Calculated properties

With r2SCAN meta-GGA, we obtain for NiIrPt₂ (R3m) a Neel temperature of 163 K, a mean field temperature of 226 K, a Curie Weiss temperature of 177 K, a magnon bandwidth of 190 meV and a fastest magnon speed of 19 km/s.

Calculations on CsNaTcO₄ (I4̄) with r2SCAN+rVV10 yield a Neel temperature of 1.3 K, a mean field temperature of 3.3 K, a Curie Weiss temperature of -0.11 K, a magnon bandwidth of 2.5 meV and a fastest magnon speed of 1.0 km/s.

Calculations on Tl2VBr4F2 (I4/mmm) with r2SCAN+U+rVV10 yield a Neel temperature of 1.8 K, a mean field temperature of 2.6 K, a Curie Weiss temperature of -5.0 K, a magnon bandwidth of 2.0 meV, a fastest magnon speed of 1.3 km/s and a slowest magnon speed of 0.68 km/s.

In experiments on KFeSe2 (C2/c), the Néel temperature is 310 K. Calculations on KFeSe₂ (C2/c) with r2SCAN meta-GGA yield a Neel temperature of 354 K, a mean field temperature of 1790 K, a Curie Weiss temperature of -2040 K, a magnon bandwidth of 216 meV, a fastest magnon speed of 93 km/s and a slowest magnon speed of 8.8 km/s.

With r2SCAN+U, we obtain for NiV₂Te₂O₁₀ (P1̄) a Neel temperature of 9.7 K, a mean field temperature of 14 K, a Curie Weiss temperature of -5.9 K, a magnon bandwidth of 4.8 meV, a fastest magnon speed of 2.3 km/s and a slowest magnon speed of 0.95 km/s.

Calculations on Sr₂TiVO₆ (C2/m) with r2SCAN+U yield a Neel temperature of 6.3 K, a mean field temperature of 10 K and a Curie Weiss temperature of -17 K.

Calculations on CsAgCo₂Br₆ (C2/c) with r2SCAN+U+rVV10 yield a Neel temperature of 16 K, a mean field temperature of 60 K and a Curie Weiss temperature of -66 K.

With r2SCAN meta-GGA, we obtain for CoZnGa (Pmmm) (remark: The state that began with all its spins parallel has lost its moments, and lies 36 meV per spin above this order in r2SCAN, which is far less than parallel spins do in the model. So its spins don't follow the model, and none of these values can be relied on) a Neel temperature of 673 K, a mean field temperature of 805 K, a Curie Weiss temperature of -343 K and a magnon bandwidth of 719 meV.

Measurements on NaFeF3 (Pnma) find a Néel temperature of 90 K and a Curie-Weiss temperature of -124 K (from the magnetic susceptibility, on a powder). With r2SCAN+U, we obtain for sodium iron trifluoride (Pnma) a Neel temperature of 70 K, a mean field temperature of 98 K, a Curie Weiss temperature of -100 K, a magnon bandwidth of 13 meV and a fastest magnon speed of 4.5 km/s.

With r2SCAN+U+rVV10, we obtain for Fe₂IrCl₈ (Cm) a Neel temperature of 7.5 K, a mean field temperature of 16 K and a Curie Weiss temperature of -9.5 K.

With r2SCAN meta-GGA, we obtain for BaCoN3 (Cmcm) a Neel temperature of 340 K, a mean field temperature of 694 K, a Curie Weiss temperature of 679 K and a magnon bandwidth of 442 meV.

Calculations on La₂Fe₂B₂C (C2/m) with r2SCAN meta-GGA (remark: The state that began with all its spins parallel has lost its moments, and lies 23 meV per spin above this order in r2SCAN, which is far less than parallel spins do in the model. So its spins don't follow the model, and none of these values can be relied on) yield a Neel temperature of 137 K, a mean field temperature of 342 K, a Curie Weiss temperature of -231 K and a magnon bandwidth of 276 meV.

With r2SCAN meta-GGA, we obtain for Sr₂YAlCr₂O₇ (Ima2) a Neel temperature of 357 K, a mean field temperature of 1120 K, a Curie Weiss temperature of -1230 K, a magnon bandwidth of 158 meV and a fastest magnon speed of 46 km/s.

Measurements on BaFe4O7 (phase not stated) find a Néel temperature of 945 K (Mossbauer spectroscopy). With r2SCAN meta-GGA, we obtain for BaFe₄O₇ (P6₃/m) a Neel temperature of 979 K, a mean field temperature of 1360 K, a Curie Weiss temperature of -1280 K, a magnon bandwidth of 178 meV and a fastest magnon speed of 41 km/s.

Calculations on CsMnInTe3 (C2/c) with r2SCAN meta-GGA yield a Neel temperature of 94 K, a mean field temperature of 230 K, a Curie Weiss temperature of -241 K, a magnon bandwidth of 24 meV, a fastest magnon speed of 11 km/s and a slowest magnon speed of 0.07 km/s.

Calculations on KCuCl₂F (I4/mcm) with r2SCAN+U yield a Neel temperature of 135 K, a mean field temperature of 319 K, a Curie Weiss temperature of -291 K, a magnon bandwidth of 172 meV, a fastest magnon speed of 88 km/s and a slowest magnon speed of 31 km/s.